DFT results

NaPrTiO4 in P4/nmm by r2SCAN meta-GGA → average LO phonon energy 65 meV
Bi2Ni3Te2, slab cut parallel to the (001) plane, about 12 Å thick (on the ordered crystal's own axes), with As for the outermost Bi by DFT (PBEsol) → mean density of states in a window of roughly ±0.2 eV centred on EF 0.642 states/eV per atom
CuHoS2 in Pnma, S self-interstitial by r2SCAN with HSE06 band edges (remark: further charges may be stable; 4f levels left out) → (0/2-) defect level above the top of the valence band 1.73 eV, (0/2-) defect level below the bottom of the conduction band 0.90 eV
WSi2 on Si(110), with segregated In by r2SCAN meta-GGA → interface energy E_int 1.66 J/m2
glassy Hf2Si2N2O5, O vacancy defect, mean over sites by r2SCAN meta-GGA (remark: the same calculation in HSE06 failed its lab check in oxides; a learned potential made the glass) → (2+/+) defect level above the top of the valence band 2.37 eV, (+/0) defect level above the top of the valence band 1.43 eV, (0/-) defect level above the top of the valence band 3.10 eV, (-/2-) defect level above the top of the valence band 3.23 eV, (2+/0) defect level above the top of the valence band 1.90 eV, (0/2-) defect level above the top of the valence band 3.17 eV
Cm(H2PO2)3·H2O in P-1 by r2SCAN+rVV10 → V/N 10.9 Å^3/atom
Zn3Ca in R-3m by r2SCAN meta-GGA → formation energy from the elements -0.28 eV per atom
Sr2Ca2Bi2Se in I4/mmm by r2SCAN and r2SCAN+rVV10 → highest polar longitudinal optical phonon frequency 358 cm⁻¹
Be2GeTiP4 in I-4 by HSE06 hybrid DFT → CBM effective mass 0.43 mₑ
Zn2GeTe4 in I-42m by PET-OMAD-S (machine-learned potential) (remark: without LO-TO splitting) → highest Γ-point phonon frequency 219 cm⁻¹
CuBaF5 in Immm by r2SCAN meta-GGA → r.m.s. amplitude of vibration of barium parallel to the a axis at 298 K 0.108 Å, root-mean-square displacement of barium atoms along b at 298 K 0.092 Å, rms displacement of Ba along c at 298 K 0.123 Å, r.m.s. amplitude of vibration of copper parallel to the a axis at 298 K 0.096 Å, root-mean-square displacement of copper atoms along b at 298 K 0.091 Å, rms displacement of Cu along c at 298 K 0.109 Å
ordered Al0.25Ga0.75Sb0.75P0.25 in R3m by DFT (PBEsol) → formation energy from the elements -0.16 eV per atom
CuAs2O6 in C2/m by r2SCAN+U → crystallographic density Dx 5.76 g/cc, formation energy with respect to competing phases -16 meV atom⁻¹
Al3IrCa2 in P63/mmc by PBEsol+SOC → phonon energy at 50% accumulation of the 77 K electrical resistivity 17 meV
MoZrPaO6 in P-31c by r2SCAN+U → per-atom electron population of the occupied Mo(4d) states 4.0, band center ε_4d − E_VBM of occupied Mo states -2.33 eV, per-atom electron population of the occupied O(2p) states 4.8, band center ε_2p − E_VBM of occupied O states -3.06 eV
LuRhPtAu in Pmmm, on the lattice of ScRhPtAu by PET-MAD-S 1.6 (machine-learned potential) → lowest zone-centre optic mode frequency (negative when imaginary) 118.2 cm⁻¹
AgCs5I4 in P4/m by HSE06 hybrid DFT → computed Eg 1.94 eV
ordered MgTe0.25Se0.75 in R3m, interstitial H atom, in the growth that favours it most by r2SCAN+rVV10 with HSE06 band edges (remark: further charges may be stable) → formation energy (charge +1, Fermi level at VBM) 1.03 eV, formation energy (charge -1, Fermi level at VBM) 2.84 eV
Ge3Sc2Se3Te3 in R3m, +1.2% biaxial strain in the (0001) plane by r2SCAN+rVV10 → V/N 27.0 Å^3/atom
R-3m SnSb2Te4(0001) on P-3m1 La2O3(0001) by r2SCAN+rVV10 with HSE06 band edges → valence band offset of SnSb2Te4 with respect to La2O3 1.45 eV, conduction band offset of SnSb2Te4 with respect to La2O3 -3.60 eV
Ba3Au in Cmcm by r2SCAN+SOC → mean density of states in a window of roughly ±0.4 eV centred on EF 1.185 states/eV per atom
Ru2Y2O7 pyrochlore by r2SCAN meta-GGA → crystallographic density Dx 6.25 g/cc, formation energy with respect to competing phases -38 meV atom⁻¹, cohesion energy 6.15 eV per atom
glassy Zn25.2In10Sn8.2O56.6 by r2SCAN+rVV10 (remark: a learned potential made the glass) → harmonic specific heat at 500 K 0.486 kJ/(kg K), harmonic specific heat at 600 K 0.500 kJ/(kg K)
rock-salt CaO in Fm-3m, +1.5% uniaxial strain along [110] by r2SCAN meta-GGA → V/N 14.0 Å^3/atom [measured: unstrained CaO (Fm-3m): volume = 13.92 Å³/atom (300 K, diffraction)]